{"compound": "Y6Se2S3", "space_group": "No. 166", "method": "r2SCAN", "formation energy [eV per atom]": -1.97}
{"compound": "Ni3Pt6Co2Fe", "space_group": "No. 12", "method": "r2SCAN", "density of states within about 0.4 eV of the Fermi level [states/eV per atom]": 0.732, "spin polarisation near the Fermi level [%]": -56.75, "largest spin moment on one atom [μB]": 3.465, "energy of mixing from FePt2Ni and CoPt2Ni in the P4/mmm structure [meV/atom]": 4.848}
{"compound": "Cd4SeSPo2", "space_group": "C2", "method": "HSE06", "theoretical band gap [eV]": 0.67}
{"compound": "melt-quenched amorphous tantalum germanium zirconium oxide (Ge/(Ta+Ge+Zr) = 0.3, Zr/(Ta+Ge+Zr) = 0.12)", "method": "r2SCAN+rVV10", "remark": "a learned potential made the glass", "harmonic heat capacity (500 K) [J/(g K)]": 0.410, "harmonic heat capacity (600 K) [J/(g K)]": 0.426}
{"compound": "Cu2CdSiS4", "space_group": "Pmn21", "method": "r2SCAN", "bulk modulus [GPa]": 80}
{"compound": "Ba(O2)F", "space_group": "Cm", "method": "r2SCAN", "field gradient Vzz (Ba) [×10²¹ V/m²]": 9.97, "field gradient's asymmetry (Ba)": 0.11, "quadrupole coupling size (Ba) [MHz]": 56.9, "highest NQR line (Ba) [MHz]": 28.5, "field gradient Vzz (F) [×10²¹ V/m²]": -0.88, "field gradient's asymmetry (F)": 0.69}
{"compound": "L12 Al3Sc", "space_group": "No. 221", "method": "optB86b-vdW", "bulk modulus [GPa]": 89, "measured": "bulk modulus 91.5 GPa (L12 ordered cubic, 298 K)"}
{"compound": "V2TbK2RbO8", "space_group": "No. 164", "method": "r2SCAN", "electron Frohlich coupling": 5.02, "electron polaron binding [meV]": 245, "electron polaron mass [m_e]": 7.0, "hole Frohlich coupling": 7.80, "mean longitudinal polar phonon [meV]": 45}
{"compound": "Sn3Sb2Te", "space_group": "No. 70", "method": "r2SCAN+rVV10", "volume [Å³ per atom]": 29.2}
{"compound": "Cs6MgTl6Ge6", "space_group": "R-3", "method": "r2SCAN", "density [g/cm³]": 5.38, "energy above competing phases [meV/atom]": 53, "cohesive energy [eV/atom]": 2.38}
{"compound": "LaP2", "space_group": "No. 9", "method": "r2SCAN", "remark": "without LO-TO splitting", "highest zone-center phonon [cm⁻¹]": 441}
{"compound": "rocksalt VN", "method": "revTPSS", "remark": "in its own antiferromagnetic order", "magnetic moment [μB per atom]": 0.00}
{"compound": "Al2Cu2SeS3", "space_group": "No. 5", "method": "r2SCAN+SOC", "volume [Å³ per atom]": 19.1}
{"compound": "MnVZr", "space_group": "No. 38", "method": "r2SCAN", "states at the Fermi level per eV per atom of its element (Zr 4d)": 0.92, "states at the Fermi level per eV per atom of its element (V 3d)": 0.86, "states at the Fermi level per eV per atom of its element (Mn 3d)": 0.65}
{"compound": "CuNi3", "space_group": "No. 187", "method": "r2SCAN", "bulk modulus [GPa]": 197}
{"compound": "Ge3Te2Se", "space_group": "No. 12", "method": "r2SCAN+rVV10", "gap slope with pressure [meV/GPa]": -75.0, "theoretical gap slope with log volume [eV]": 4.36, "theoretical least direct gap slope with log volume [eV]": 4.34, "hydrostatic bulk modulus [GPa]": 58.1}
{"compound": "Sc2BaF8", "space_group": "No. 5", "method": "r2SCAN", "elastic constant (C44) [GPa]": 34.6, "elastic constant (C55) [GPa]": 23.9, "elastic constant (C66) [GPa]": 27.5, "elastic constant (C15) [GPa]": -14.5, "elastic constant (C25) [GPa]": -6.7, "elastic constant (C35) [GPa]": 7.3}
{"compound": "chalcopyrite AlCuS2", "method": "PBEsol", "electron effective mass [electron masses]": 0.20, "measured": "electron mass 0.12 m_e (single crystal, exciton reflectivity analysis)"}
{"compound": "Fe5CrP6O24", "space_group": "No. 146", "method": "r2SCAN+U", "electron density of states mass [m_e]": 24, "effective density of conduction states at 300 K [per cm³]": 3e+21, "distance to the next conduction band of its spin [eV]": 0.00, "distance to the conduction bottom of the other spin [eV]": 0.12, "hole density of states mass [m_e]": 17, "effective density of valence states at 300 K [per cm³]": 1.7e+21}
{"compound": "cubic Y2O3", "space_group": "No. 206", "method": "PBE0", "elastic constant C33 [GPa]": 226, "elastic constant C44 [GPa]": 76.4, "elastic constant C66 [GPa]": 76.4, "measured": "C44 74.6 GPa (cubic)"}
{"compound": "Heusler MnCo2Si", "system": "dilute Ga impurity", "method": "r2SCAN", "remark": "it replaces Si; with a chemical potential of -1.51 eV for the replaced atom", "heat of solution from its element [eV]": -0.56}
{"compound": "BiSb5SeTe8", "space_group": "No. 8", "system": "free-standing 2D crystal, layer number N = 1", "method": "rVV10", "cleavage energy [J/m²]": 0.41}
{"compound": "La2Br5", "space_group": "No. 11", "system": "at T = 300 K", "method": "r2SCAN+rVV10", "cubic forces at classical thermal displacements percent of harmonic": 20, "four phonon percent of heat carrying phonons scattering": 8, "tunnelling percent of conductivity": 9}
{"compound": "face-centered cubic Pd", "system": "(110) biaxial strain, ε = -1.6%", "method": "AM05", "volume [Å³ per atom]": 14.3, "measured": "unstrained Pd (Fm-3m): volume 14.71 Å³/atom (diffraction)"}
{"compound": "Sn2MnRa3O9", "space_group": "No. 164", "method": "r2SCAN+U shifted to the HSE06 gap", "refractive index at long wavelengths": 2.32, "electronic permittivity": 5.40, "refractive index at 589 nm": 2.64, "birefringence at long wavelengths": 0.009, "birefringence at 589 nm": 0.057, "onset of direct absorption at 1 per μm [eV]": 2.20}
{"compound": "TaBiBa2O6", "space_group": "No. 148", "method": "r2SCAN", "mean Bader charge (Ba) [e]": 1.59, "mean Bader charge (Bi) [e]": 1.94, "mean Bader charge (Ta) [e]": 2.98, "mean Bader charge (O) [e]": -1.35}
{"compound": "C7H9CuMo3N5O10", "space_group": "No. 11", "method": "r2SCAN+rVV10", "layer net moment [μB per formula unit]": 0.00, "layer thickness between outermost nuclei [Å]": 15.49, "layer spacing in the crystal [Å]": 11.35, "shortest contact between layers [Å]": 2.20}
{"compound": "Pt4MgCa2Ge3", "space_group": "No. 115", "method": "HSE06", "volume [Å³ per atom]": 19.1}
{"compound": "HfFe4Ge2", "space_group": "P42/mnm", "method": "r2SCAN", "volume [Å³ per atom]": 13.9}
{"compound": "PuTl2Cl6", "space_group": "No. 12", "method": "r2SCAN+rVV10", "nearest neighbours (Pu–Cl) [Å]": 2.58, "nearest neighbours (Tl–Cl) [Å]": 3.23}
{"compound": "CuScSe2", "space_group": "No. 156", "system": "(11-20)-oriented surface, 3.9 Å slab", "method": "HSE06+BSE", "binding energy of the lowest direct exciton [eV]": 1.108, "energy of the lowest bright exciton [eV]": 1.561}
{"compound": "In2Zr3Lu", "space_group": "No. 164", "method": "PET-OMat-S (machine-learned potential)", "lowest optical phonon at the zone centre (negative if imaginary) [cm⁻¹]": 60.83}